orthorhombic Ba$_{2}$AuZn$_{3}$ (space group Fmmm, #69) | DFT (r2SCAN) | D(E$_{F}$): 0.56 per eV per atom
cubic CoSb$_{3}$ (cobalt triantimonide) (space group Im$\bar{3}$, #204), under an applied pressure of 1.5 GPa | DFT (r2SCAN) | a-axis length: 9.009 angstrom | ρ: 7.708 g cm⁻³ | mean nearest-neighbour distance: 2.514 angstrom | distance from antimony to the closest atom in its first coordination shell: 2.514 angstrom | longest Sb–X distance (X = first-shell neighbor): 2.514 angstrom | change in cell volume: -1.548 %; vs expt.: CoSb3 (Im-3) at ambient pressure: a = 9.039 Å; CoSb3 (skutterudite, Im-3) at ambient pressure: density = 7.63 g/cm³ (single crystal, X-ray density from cell constant, single-crystal X-ray diffraction)
triclinic Hf$_{3}$ZrO$_{8}$ (space group P$\bar{1}$, #2), hafnium vacancy (V$_\text{Hf}$), Wyckoff position 2i (0.22, 0.21, 0.48), at the chemical potential limit that most favours the defect | r²SCAN with HSE06 band edges (remark: further charges may be stable) | formation energy E$_{f}$ of the defect with charge -4 for a Fermi level at the top of the valence band: 13.89 eV
orthorhombic CaZn$_{2}$ (space group Imma, #74) | DFT (LDA) | ΔH$_{f}$: -0.32 eV atom⁻¹; vs expt.: formation enthalpy = -22.5 kcal/mol (298 K)
chalcopyrite InAlAs2 (space group I-42d) | r²SCAN+rVV10 | m*$_{DOS}$ (electrons): 0.088 m₀ | effective DOS N$_{c}$ (T = 300 K): 6.6e+17 cm⁻³ | gap to the next-higher conduction band: 0.37 eV | effective mass of a hole (m*$_{h}$): 0.48 m₀ | effective hole mass for density of states calculations: 1.1 m₀ | valence band effective density of states N$_{v}$ at 300 K: 3e+19 cm⁻³
tetragonal Hg$_{3}$CdS$_{4}$ (space group I$\bar{4}$2m, #121) | r²SCAN+rVV10 | calculated smallest direct gap: 0.19 eV | calculated E$_{gap}$ with SO coupling: 0.14 eV
cubic Au$_{2}$TiAl (space group Fm$\bar{3}$m, #225) | DFT (r2SCAN) | Bader partial charge averaged over Au sites: -1.58 e | Bader partial charge averaged over Ti sites: 1.53 e | Bader partial charge averaged over Al sites: 1.64 e
orthorhombic Ag$_{2}$GaAl (space group Pmm2, #25) | DFT (r2SCAN) | Bader partial charge averaged over Ag sites: -0.42 e | Bader partial charge averaged over Ga sites: -0.01 e | Bader partial charge averaged over Al sites: 0.86 e
La3Ru8B6 (space group Fmmm) | DFT (r2SCAN) | 400–700 nm absorption cross section per volume of a sphere in water in the small-particle limit: 14 μm²/μm³ | 700–1350 nm absorption cross section per volume of a sphere in water in the small-particle limit: 5.8 μm²/μm³
2H ε-gallium(II) selenide | r²SCAN+rVV10 | elastic stiffness constant C$_{11}$: 104 GPa | elastic stiffness constant C$_{12}$: 28.0 GPa | elastic stiffness constant C$_{13}$: 10.3 GPa | elastic stiffness constant C$_{33}$: 32.3 GPa | elastic stiffness constant C$_{44}$: 9.1 GPa; vs expt.: C11 = 105 GPa (Brillouin scattering by Chiang et al.), C12 = 29 GPa (295 K, ultrasound), C13 = 12.2 GPa (Brillouin scattering), C33 = 35.1 GPa (Brillouin scattering by Chiang et al.), C44 = 9 GPa (295 K, ultrasound)
hexagonal MnB$_{2}$ (manganese diboride) (space group P6/mmm, #191), uniaxial [0001] strain of +2.4% | DFT (PBEsol) | strain averaged over the two transverse directions: -0.454 %
tetragonal Fe$_{4}$Pt$_{3}$Ni (110) (space group P4/mmm, #123), 7.5-Å-thick slab | DFT (r2SCAN) | surface energy per unit area: 2.29 J/m²
tetragonal Cs$_{3}$RbSe$_{2}$ (space group P$\bar{4}$m2, #115) | DFT (PBEsol) | K$_{0}$: 14 GPa
Cmcm ZrSi$_{2}$(010)/P6$_{3}$/mmc InSe(0001) junction | r²SCAN+rVV10 | smallest cross-interface atomic separation: 2.71 angstrom | interface dipole potential: -0.24 eV
tetragonal Sc$_{2}$FeAuC (space group P4/mmm, #123) | DFT (r2SCAN) | 400–700 nm absorption cross section per volume of a sphere in water in the small-particle limit: 17 μm²/μm³ | 700–1350 nm absorption cross section per volume of a sphere in water in the small-particle limit: 8.9 μm²/μm³
Pm$\bar{3}$m VRh$_{3}$(110)/F$\bar{4}$3m GaP(110) junction | r²SCAN+rVV10 | smallest cross-interface atomic separation: 2.25 angstrom | interface dipole potential: -1.07 eV
Na3LiTi2F12 (space group P-421c) | DFT (r2SCAN) | shortest Ti–F distance: 1.86 angstrom | shortest Li–F distance: 1.87 angstrom | shortest Na–F distance: 2.25 angstrom
γ-BiBO, lead dopant on a bismuth site (Pb$_\text{Bi}$) | r²SCAN with HSE06 band edges | PL FWHM (300 K, electron capture, initial charge 0): 0.58 eV
tetragonal SrMg$_{2}$Ag$_{4}$ (space group I4/mmm, #139) | DFT (r2SCAN) | ρ: 6.33 g cm⁻³ | energy relative to competing phases: 17 meV/atom | crystal binding energy relative to isolated atoms: 2.61 eV atom⁻¹ | density of states at the Fermi energy: 0.38 per eV per atom
orthorhombic CsSm$_{2}$Ag$_{3}$Te$_{5}$ (space group Cmcm, #63) | r²SCAN+rVV10 | ΔH$_{f}$: -1.07 eV atom⁻¹
WSTe/Mo$_{0.25}$W$_{0.75}$Se$_{2}$ bilayer | HSE06 with r²SCAN's spin-orbit shift | calculated bandgap of Mo$_{0.25}$W$_{0.75}$Se$_{2}$: 1.74 eV | calculated bandgap of WSTe: 1.65 eV
triclinic Cu$_{13}$Ga$_{2}$ (space group P$\bar{1}$, #2) | DFT (r2SCAN) | shortest Cu–Cu distance: 2.51 angstrom | shortest Cu–Ga distance: 2.52 angstrom
a-B$_{58}$C$_{7}$N$_{35}$ (at.%, ρ = 3.240 g/cm³) | r²SCAN with HSE06's shift (remark: a learned potential made the glass; this method failed a lab check: refractive index) | index of refraction at 633 nm: 2.762
hexagonal WRu$_{3}$ (space group P$\bar{6}$m2, #187) | r²SCAN+rVV10 | ΔH$_{f}$: 0.08 eV atom⁻¹